Calculated properties

| compound | symmetry | system | method | remark | result | lab value |
|---|---|---|---|---|---|---|
| BaSr2In2Sb4 | C2/m, #12 | - | r2SCAN+rVV10 | - | quadrupole coupling size (Sr) 17.2 MHz; highest NQR line (Sr) 2.86 MHz; field gradient Vzz (In) -4.92 ×10²¹ V/m²; field gradient's asymmetry (In) 0.80; quadrupole coupling size (In) 91.8 MHz; highest NQR line (In) 14.5 MHz | - |
| Sr3Ir2In3 | C2/m, #12 | - | r²SCAN | - | colour CIELAB (L*) 74; colour CIELAB (a*) 5; colour CIELAB (b*) 5; colour CIELAB (C*) 7 | - |
| TiSnBi | Fddd, #70 | - | r²SCAN | - | resistivity times mean free path along worst axis 29.7 ×10⁻¹⁶ Ω m² | - |
| cubic perovskite CsCaF3 | Pm-3m | interstitial Ca, in the growth that favours it most | r2SCAN with HSE06 band edges | - | formation energy with Fermi level at valence band top (charge +2) -10.07 eV; formation energy with Fermi level at valence band top (charge +1) -2.36 eV | - |
| Mg3Ag4Al | R-3m | - | r²SCAN | - | volume 17 Å³/atom | - |
| Mg3Sb2 (trimagnesium diantimonide) | C2/m, #12 | - | r2SCAN+rVV10 | - | energy above hull 33 meV/atom; cohesive energy 2.67 eV/atom; density 3.90 g/cm³; formation energy with spin-orbit coupling -0.459 eV/atom | Mg3Sb2 (P-3m1): density = 3.99 g/cm³, formation enthalpy = -68.1 kcal/mol |
| La3Al2MoO9 | P-3m1, #164 | - | r2SCAN+U | - | volume 12 Å³/atom | - |
| LaPdSi3 | I4mm, #107 | - | r²SCAN | - | bulk modulus 112 GPa | - |
| yttrium disilicate (111) (thortveitite type)–palladium(001) interface | - | - | r2SCAN+rVV10 | - | spacing 1.96 Å | - |
| RbLi(BH4)2 | Cmc21 | - | HSE | - | computed least direct gap 7.29 eV; computed band gap with spin-orbit coupling 7.10 eV | - |
| Rb3LaMo2O8 | P21, #4 | - | r2SCAN+U | the magnetic order is undecided | largest atomic moment 0.41 μB; magnetisation 0.05 T; lead of parallel spins over the best other order -2.8 meV per magnetic atom | - |
| In3Ga4BP8 | P3m1 | - | r²SCAN | - | density 4.319 g/cm³; mean distance to the nearest neighbour 2.339 Å; lattice constant a 3.886 Å; lattice constant c 25.92 Å; mean distance from the P site to its first shell of neighbours 2.402 Å | - |
| LaAgBi2 | P4/nmm | neutral Bi vacancy | r2SCAN+rVV10 | - | change of the net moment by a vacancy 0.00 μB | - |
| FeAl (iron monoaluminide) | Imma, #74 | - | DFT-LDA | - | density of states within about 0.2 eV of the Fermi level 0.706 states/eV per atom; mean Fermi velocity 3.253 10⁵ m/s; spin polarisation near the Fermi level -50.68 %; largest spin moment on one atom 2.109 μB | FeAl (Pm-3m): ordered moment = 0 μB (for Fe) |
| CsCu2I3 | Cmcm, #63 | geometry optimized at the r²SCAN+rVV10 level | DD-r2SCANH with spin-orbit coupling | - | computed least direct gap 4.04 eV | - |
| Mg6AgIn2 | C2/m, #12 | - | r²SCAN | - | mean Bader basin volume (Mg) 11.4 Å³; mean Bader basin volume (Ag) 32.2 Å³; mean Bader basin volume (In) 46.3 Å³ | - |